DFT results

formula; space group; case; theory; remark; result; observed
Sc3Pt2CuIn3; No. 189; -; r2SCAN meta-GGA; -; g(EF) 0.38 per eV per atom; -
NdZn(110)/cubic CdS(110); -; -; r²SCAN+rVV10; this method failed a lab check: work of separation; W_sep 1.73 J m⁻²; -
Mg4MnB10; No. 191; -; PBEsol+DMFT at 600 K with a fixed double counting; -; "magnetic-ion character at the poorer band edge in DMFT, set to 0 if gapless or if a wide band determines the gap 0.00 %; DMFT average long-lived local moment per Mn atom 2.56 Bohr magnetons"; -
ordered Hg0.25Cd0.75S; No. 215; -; r2SCAN meta-GGA; -; "Fröhlich coupling constant αh 1.5; electron Fröhlich coupling constant 0.60"; -
B2 TiRu; No. 221; niobium substitutional on titanium (NbTi), substituted fraction x = 1/16; DFT (PBEsol); doubtful; substitution energy 1.0 eV; -
2H-MoTe2; P63/mmc; Te vacancy; r²SCAN+rVV10 with HSE06 band edges; -; "E(−1/0) - E_VBM 0.85 eV; E_CBM - E(−1/0) 0.33 eV"; -
LaScB12; P4/mmm; -; r2SCAN meta-GGA; -; compression modulus 175 GPa; -
CuAuF4; P-1; -; r2SCAN meta-GGA; -; calculated band gap 1.1 eV; -
Ca3Au; P21/m; -; r2SCAN meta-GGA; -; Fermi-level density of states g(EF) in the presence of SOC 0.82 per eV per atom; -
Sr2CaTi3O9; P4/mmm; -; r2SCAN meta-GGA; -; V/N 12 A^3/atom; -
Y3ScIr8; No. 160; -; r2SCAN meta-GGA; -; product of resistivity and electron mean free path along the least favourable axis 24.7 ×10⁻¹⁶ Ω m²; -
La3Fe2Si4; No. 12; -; r2SCAN meta-GGA; -; "Vzz at the Fe nucleus -2.36 ×10²¹ V/m²; electric field gradient asymmetry η at the iron nucleus 0.47"; -
BaCuSn2; No. 65; -; r2SCAN meta-GGA; -; "unscreened Drude plasma energy 4.13 eV; smallest eigenvalue of the unscreened plasma frequency tensor 2.94 eV; lowest plasmon energy 11.50 eV; percentage of solar radiation absorbed by an opaque slab 44 %; fraction of daylight transmitted by a 10-nm-thick film 33 %; spectral width of the indefinite-permittivity range 0.00 eV"; -
Zr3VPt12; No. 123; -; r2SCAN meta-GGA; -; "Fermi-level density of states g(EF) in the presence of SOC 0.30 per eV per atom; spin-orbit-corrected cohesive energy E_coh 6.12 eV/atom"; -
NbMoNi6; No. 25; -; r2SCAN meta-GGA; -; product of resistivity and electron mean free path along the least favourable axis 32.3 ×10⁻¹⁶ Ω m²; -
Zr6Ga2C; No. 14; -; r2SCAN meta-GGA; -; "product of resistivity and electron mean free path along the least favourable axis 38.7 ×10⁻¹⁶ Ω m²; spin polarisation of the current -2 %"; -
AgCrO2; No. 13; -; r²SCAN+U; -; "hull distance 0.0 meV atom⁻¹; density ρ 6.66 g/cm^3"; AgCrO2 (delafossite type, R-3m): density 6.63 g/cm³
Y2HfS5; No. 62; -; r²SCAN+rVV10; -; V/N 20 A^3/atom; volume 19.96 Å³/atom (diffraction)
Ru5IrNi3; No. 157; -; DFT-LDA; -; density of states within about 0.2 eV of the Fermi energy 1.415 states/eV per atom; -
o-HfO2; No. 29; aluminum-titanium pair (AlHf–TiHf); HSE06 hybrid DFT; "Al_Hf–Ti_Hf(-8) may not be converged; some electrons of Al_Hf–Ti_Hf(-8) may be the host's own; shallow levels aren't counted"; q_min (most negative stable charge) -8 e; -
CaMgAg2; No. 123; -; r2SCAN meta-GGA; -; "elastic constant C11 67.6 GPa; elastic constant C12 45.3 GPa; elastic constant C13 39.3 GPa; elastic constant C33 87.8 GPa; elastic constant C44 25.2 GPa; elastic constant C66 41.6 GPa"; -
corundum-type Mg4Nb2O9; -; -; HSEsol; -; "a-axis lattice constant 5.121 angstrom; lattice parameter c 13.884 angstrom"; a = 5.171 Å (Nb2Mn4O9 type)
In7Te8I5; No. 1; -; HSE06 hybrid DFT; -; "calculated min. direct gap 1.83 eV; calculated band gap in the presence of spin-orbit coupling 1.60 eV"; -
CdAlPSe; No. 160; -; mBJ; -; calculated direct band gap 2.448 eV; -